First-principles data

Task: estimate the a learned potential, Reuss's bound at 300 K, on a structure that the potential relaxed and DFT didn't result for Al<sub>2</sub>MgS<sub>4</sub> in Cmcm.
Answer: Reuss bulk modulus at 300 K from a machine-learning interatomic potential 30.8 GPa

Q: What does a learned potential, Reuss's bound at 300 K, on a structure that the potential relaxed and DFT didn't give for AlO<sub>3</sub>Y in Pnma?
A: The Reuss bulk modulus at 300 K from a machine-learning interatomic potential is 206.2 GPa.
Experimentally, it has a bulk modulus of 192 GPa (isothermal equation of state from diffraction to 8.8 GPa).